WSSe in R3m | B3LYP | calculated smallest valence-to-conduction band gap at the same k-point 2.679 eV [experimental value: WSSe (alloy, P63/mmc): optical gap 1.77 eV (1 layer, micro-photoluminescence peak)]
rhombohedral MgBi2HfO6 in R3, no. 146 | SevenNet-0 (machine-learned potential) | polycrystalline shear modulus in the Voigt-Reuss-Hill approximation 41.27 GPa | Young's modulus E in the Hill approximation 106.6 GPa | C11 172.5 GPa | C12 85.48 GPa | C13 39.53 GPa | C33 121.3 GPa
monoclinic K3ReCl7 in Cm, no. 8 | r2SCAN+rVV10 | magnitude of ms(Re) with SOC 1.76 μ_B
C13H11Cl2NO4 in P-1 | r2SCAN+rVV10 | electron density-of-states effective mass 11 m_0 | electron effective density of states (Nc) at room temperature 9.1e+20 per cm³ | gap to the next-higher conduction band 0.07 eV | hole effective mass mh* 18 m_0 | valence band DOS mass 11 m_0 | effective density of states in the valence band at room temperature 8.8e+20 per cm³
Mn2CoIr in I-4m2 | DFT-r2SCAN | plasma frequency 4.16 eV | root-mean-square Fermi velocity 3.54 ×10⁵ m/s | ρ·λ 11.7 ×10⁻¹⁶ Ω m² | ħω_p,min 4.06 eV | maximum plasma frequency 4.36 eV | ρ0λ along the best axis 11.3 ×10⁻¹⁶ Ω m²
Zr5Sn4 in P63/mcm, Pb substituting for Sn (8-fold site), 6.25% Pb | DFT-r2SCAN | length of lattice vector a 8.822 Å | cell parameter along the c axis 5.982 Å | average of the 8 shortest interatomic distances from the doping site 2.934 Å | change in average atomic volume 0.345 %
orthorhombic MnFeCoGa in Pmmm, no. 47 | DFT-r2SCAN | magnetization M 1.84 μB/atom [experimental value: MnFeCoGa (F-43m): saturation moment per atom 0.8025 μB (5 K, SQUID magnetometry)]
Rb2CuVTe4 in Fddd | r2SCAN+rVV10 | calculated SOC-corrected minimum direct gap 0.92 eV
hexagonal zinc sulfide in P6_3mc, no. 186 | DFT-r2SCAN (remark: signs depend on the cell's orientation) | EO coefficient r33 -2.08 pm/V | EO coefficient r13 1.03 pm/V | EO coefficient r51 1.03 pm/V
ScInO3 in R-3, Cl on O's site, in the growth that favours it most | r2SCAN with HSE06 band edges | formation energy E_f of the defect with charge -1 for a Fermi level at the top of the valence band 8.54 eV
triclinic AgTlSn2Cl6 in P1, no. 1, neutral point defect Ag(Sn) (6-fold site), 30-atom cell | DFT-r2SCAN | calculated largest energy gap near the Fermi level 2.717 eV | calculated occupied-unoccupied gap 0.000 eV
monoclinic Cs2NpO2S2 in C2/m, no. 12 | r2SCAN+rVV10 | formation energy per atom -2.20 eV/atom
Au3Pd on amorphous ZrO2 | r2SCAN with HSE06 band edges (remark: a learned potential made the glass; doubtful) | p-type Schottky barrier 2.92 eV
orthorhombic TiCrSi2 in Pbam, no. 55 | DFT-r2SCAN | formation energy per atom -0.49 eV/atom
tetragonal ZnAlCrS4 in P4_122, no. 91 | DFT-r2SCAN | cell volume per atom 17.9 Å³/atom
monoclinic LiTi2O4 in C2/m, no. 12 | r2SCAN+U | distance to the convex hull 39 meV per atom | volumetric mass density 3.66 g cm⁻³
cubic CaSnF6 in Fm-3m, no. 225, point defect F(i), in the growth that favours it most | r2SCAN with HSE06 band edges | formation energy E_f of the defect with charge 0 for a Fermi level at the top of the valence band 1.79 eV | formation energy E_f of the defect with charge -1 for a Fermi level at the top of the valence band 4.76 eV
SrCdGa3 in I-4m2 | DFT-r2SCAN | Sr-4d N(EF) per eV per Sr atom 0.25 | Cd-4d N(EF) per eV per Cd atom 0.013 | Ga-4s N(EF) per eV per Ga atom 0.028 | Ga-4p N(EF) per eV per Ga atom 0.23
orthorhombic SrPtIn4 in Cmcm, no. 63 | DFT-r2SCAN | imaginary part of the interband dielectric function at 3 eV 10 | imaginary part of the interband dielectric function at 5 eV 4.4
P6_3/mmc LiO (0001)/R-3c Al2O3 (01-12) junction | r2SCAN+rVV10 | work of separation 1.10 J/m^2 | shortest nearest-neighbor distance across the interface 1.84 Å | interface dipole -2.86 eV
rhombohedral In5Ga3Sb8 in R3m, no. 160 | DFT-r2SCAN | cell volume per atom 32.8 Å³/atom
CsRbCu2H4 in F-43m | DFT-HSE06 | calculated Eg 3.56 eV
triclinic BaAl2(P2O7)2 in P-1, no. 2 | DFT-r2SCAN | distance to the convex hull 0.0 meV per atom | cohesive energy of the solid 5.81 eV/atom | volumetric mass density 3.36 g cm⁻³
Au (001)/NaCl (001) | r2SCAN+rVV10 | interfacial separation 2.99 Å